Calculated properties

LiSc2VB4N2 (R-3m) by r2SCAN -> volume 9.8 Å³/atom
Cu₂RhBr₆ (C2/m) by r2SCAN+rVV10 -> volume 23.8 Å³/atom
Mn₃ScO₆ (Ia-3) by r2SCAN -> volume 10.9 Å³/atom
Ta₅VCo₁₀ (Immm), +3% biaxial strain in the (001) plane by PET-OMat-S (machine-learned potential) -> volume 13.3 Å³/atom
In₂PdNi (P4/mmm) by AM05 -> volume 16.1 Å³/atom
Ba₃Mg₃Au₆ZnCd₂ (C2) by PBEsol -> volume 24.3 Å³/atom
Nb₂Ag (I4/mcm) by r2SCAN+D3(BJ)-ATM -> volume 18.1 Å³/atom
Mg3HgZn2S2Se4 (P1) by PET-OMat-S+D3(BJ) (machine-learned potential) -> volume 24.1 Å³/atom
RbKSeS (P3m1) by r2SCAN+rVV10 -> volume 33.9 Å³/atom
La₄ScAg (P4/mmm) by r2SCAN -> volume 32.6 Å³/atom
NbFe₂Pt₈ (C2/m) by r2SCAN -> volume 15.0 Å³/atom
Sc₂AgGa₃ (P3m1) by r2SCAN -> volume 18.4 Å³/atom
HfMg (P4/nmm) by HSE06 -> volume 22.8 Å³/atom
ZnSi₀.₈₇₅Ge₀.₁₂₅N₂ (Pna2₁), random alloy by r2SCAN -> volume 10.4 Å³/atom
Mn₂IrIn (F-43m) by AM05 (remark: not the ground state) -> volume 15.0 Å³/atom
Hf₃ZrO₈ (P-4m2) by LDA -> volume 10.6 Å³/atom
Rb₂CuPdF₆ (I4/mmm) by r2SCAN+U -> volume 14.9 Å³/atom
Rb₃Cu₂ZnF₉ (P-3m1) by r2SCAN -> volume 13.6 Å³/atom
IrCoPb₂ (P4/mmm) by MACE-MPA-0 (machine-learned potential) -> volume 18.9 Å³/atom
LiBaMnO₃ (Cmcm) by r2SCAN+U -> volume 12.8 Å³/atom
Cd₄SSe₂Te (P-4m2) by r2SCAN -> volume 29.4 Å³/atom
CoPt3O6 (Cmmm), at 4 GPa by HSE06 (remark: not the ground state) -> volume 10.8 Å³/atom
LiSc3Pu3S8 (R-3m) by r2SCAN -> volume 20.9 Å³/atom
SbNbO₄ (Cmc2₁) by r2SCAN+rVV10 -> volume 13.7 Å³/atom; vs lab value: SbNbO4 (Pna21): volume 13.47 Å³/atom (diffraction)